Simulation summary

| Crystal | Symmetry | Method | Remark | Result | experiment |
|---|---|---|---|---|---|
| Ag2MgSiS4 | I-4 | DFT-r2SCAN | - | highest phonon frequency 534 cm-1; highest longitudinal phonon frequency at gamma 534 cm-1; mean phonon frequency 225 cm-1; Debye temperature of the mean phonon frequency 432 K; widest phonon gap 79 cm-1; zero point energy 41.9 meV/atom | - |
| monoclinic BiSb3Te6 | Cm | r²SCAN+rVV10 | - | highest phonon frequency 169 cm-1; mean phonon frequency 87 cm-1; Debye temperature of the mean phonon frequency 166 K; widest phonon gap 0 cm-1; zero point energy 16.1 meV/atom; isochoric specific heat at 298 K 0.183 J/(g K) | - |
| cubic ordered Ba0.25Sr0.75O | Pm-3m | DFT-r2SCAN | - | highest phonon frequency 486 cm-1; highest longitudinal phonon frequency at gamma 461 cm-1; mean phonon frequency 199 cm-1; Debye temperature of the mean phonon frequency 382 K; widest phonon gap 50 cm-1; zero point energy 37.0 meV/atom | - |
| orthorhombic BaMnF5 | P212121 | r²SCAN+U | - | highest phonon frequency 655 cm-1; highest longitudinal phonon frequency at gamma 655 cm-1; mean phonon frequency 254 cm-1; Debye temperature of the mean phonon frequency 487 K; widest phonon gap 96 cm-1; zero point energy 47.2 meV/atom | - |
| monoclinic Sc3Te2S2 | C2/m | DFT-r2SCAN | - | highest phonon frequency 304 cm-1; mean phonon frequency 179 cm-1; Debye temperature of the mean phonon frequency 343 K; widest phonon gap 0 cm-1; zero point energy 33.2 meV/atom; isochoric specific heat at 298 K 0.358 J/(g K) | - |
| triclinic RbCrCl3 | P-1 | r²SCAN+U+rVV10 | - | highest phonon frequency 337 cm-1; highest longitudinal phonon frequency at gamma 337 cm-1; mean phonon frequency 145 cm-1; Debye temperature of the mean phonon frequency 279 K; widest phonon gap 13 cm-1; zero point energy 27.0 meV/atom | - |
| orthorhombic TlAlSiO4 | Pnma | DFT-r2SCAN | - | highest phonon frequency 1196 cm-1; highest longitudinal phonon frequency at gamma 1196 cm-1; mean phonon frequency 439 cm-1; Debye temperature of the mean phonon frequency 843 K; widest phonon gap 137 cm-1; zero point energy 81.7 meV/atom | - |
| trigonal Rb2W3O9(TeO3) | P31c | DFT-r2SCAN | - | highest phonon frequency 976 cm-1; mean phonon frequency 351 cm-1; Debye temperature of the mean phonon frequency 674 K; widest phonon gap 110 cm-1; zero point energy 65.4 meV/atom; isochoric specific heat at 298 K 0.329 J/(g K) | - |
| monoclinic Ca2MgMnSe4 | P2/m | DFT-r2SCAN | - | highest phonon frequency 289 cm-1; highest longitudinal phonon frequency at gamma 284 cm-1; mean phonon frequency 148 cm-1; Debye temperature of the mean phonon frequency 284 K; widest phonon gap 0 cm-1; zero point energy 27.6 meV/atom | - |
| LaY3O6 | Ia-3 | DFT-r2SCAN | - | highest phonon frequency 605 cm-1; highest longitudinal phonon frequency at gamma 605 cm-1; mean phonon frequency 300 cm-1; Debye temperature of the mean phonon frequency 576 K; widest phonon gap 26 cm-1; zero point energy 55.9 meV/atom | - |
| tetragonal SrNiSn3 | I4mm | DFT-r2SCAN | - | highest phonon frequency 222 cm-1; mean phonon frequency 118 cm-1; Debye temperature of the mean phonon frequency 226 K; widest phonon gap 11 cm-1; zero point energy 21.9 meV/atom; isochoric specific heat at 298 K 0.241 J/(g K) | - |
| hexagonal Sr(BF4)3 | P63/m | DFT-r2SCAN | may be too low, without LO-TO splitting | highest phonon frequency 1024 cm-1 | - |
| Ag5CuF8 | I-4 | DFT-r2SCAN | - | highest phonon frequency 467 cm-1; highest longitudinal phonon frequency at gamma 467 cm-1; mean phonon frequency 179 cm-1; Debye temperature of the mean phonon frequency 343 K; widest phonon gap 45 cm-1; zero point energy 33.3 meV/atom | - |
| kaolinite Al2Si2O5(OH)4 | - | r²SCAN+rVV10 | - | highest phonon frequency 3838 cm-1; highest longitudinal phonon frequency at gamma 3838 cm-1; mean phonon frequency 787 cm-1; Debye temperature of the mean phonon frequency 1510 K; widest phonon gap 2590 cm-1; zero point energy 146.4 meV/atom | Debye temperature 500 K (powder, calorimetric, adiabatic calorimetry) |
| half-Heusler DyPtSb | - | DFT-r2SCAN | - | highest phonon frequency 175 cm-1; highest longitudinal phonon frequency at gamma 154 cm-1; mean phonon frequency 117 cm-1; Debye temperature of the mean phonon frequency 224 K; widest phonon gap 0 cm-1; zero point energy 21.7 meV/atom | - |
| orthorhombic K2La(NO3)5·2H2O | Fdd2 | DFT-r2SCAN | - | highest phonon frequency 3600 cm-1; highest longitudinal phonon frequency at gamma 3599 cm-1; mean phonon frequency 679 cm-1; Debye temperature of the mean phonon frequency 1302 K; widest phonon gap 1867 cm-1; zero point energy 126.2 meV/atom | - |
| triclinic La3AlCrSe7 | P1 | r²SCAN+rVV10 | - | highest phonon frequency 403 cm-1; highest longitudinal phonon frequency at gamma 397 cm-1; mean phonon frequency 145 cm-1; Debye temperature of the mean phonon frequency 278 K; widest phonon gap 121 cm-1; zero point energy 27.0 meV/atom | - |
| LaYO2(CN2) | P3m1 | DFT-r2SCAN | - | highest phonon frequency 2206 cm-1; highest longitudinal phonon frequency at gamma 2206 cm-1; mean phonon frequency 435 cm-1; Debye temperature of the mean phonon frequency 835 K; widest phonon gap 714 cm-1; zero point energy 80.9 meV/atom | - |
| monoclinic AgVOF4 | P21/c | DFT-r2SCAN | - | highest phonon frequency 1010 cm-1; highest longitudinal phonon frequency at gamma 1010 cm-1; mean phonon frequency 301 cm-1; Debye temperature of the mean phonon frequency 577 K; widest phonon gap 259 cm-1; zero point energy 55.9 meV/atom | - |
| cubic NaLi2Sb | Fm-3m | DFT-r2SCAN | - | highest phonon frequency 365 cm-1; highest longitudinal phonon frequency at gamma 310 cm-1; mean phonon frequency 201 cm-1; Debye temperature of the mean phonon frequency 385 K; widest phonon gap 85 cm-1; zero point energy 37.4 meV/atom | - |
| orthorhombic ordered BaTe0.75Se0.25 | Cmmm | r²SCAN+rVV10 | - | highest phonon frequency 150 cm-1; highest longitudinal phonon frequency at gamma 150 cm-1; mean phonon frequency 85 cm-1; Debye temperature of the mean phonon frequency 163 K; widest phonon gap 0 cm-1; zero point energy 15.8 meV/atom | - |
| cubic Ba4As2Se | Fd-3m | r²SCAN+rVV10 | - | highest phonon frequency 172 cm-1; highest longitudinal phonon frequency at gamma 172 cm-1; mean phonon frequency 93 cm-1; Debye temperature of the mean phonon frequency 179 K; widest phonon gap 0 cm-1; zero point energy 17.4 meV/atom | - |
| half-Heusler HfNiSn | F-43m | DFT-r2SCAN | - | highest phonon frequency 254 cm-1; highest longitudinal phonon frequency at gamma 254 cm-1; mean phonon frequency 164 cm-1; Debye temperature of the mean phonon frequency 315 K; widest phonon gap 14 cm-1; zero point energy 30.5 meV/atom | - |
| orthorhombic ordered CdSe0.25S0.75 | Pmn21 | r²SCAN+rVV10 | - | highest phonon frequency 299 cm-1; highest longitudinal phonon frequency at gamma 299 cm-1; mean phonon frequency 162 cm-1; Debye temperature of the mean phonon frequency 311 K; widest phonon gap 51 cm-1; zero point energy 30.1 meV/atom | - |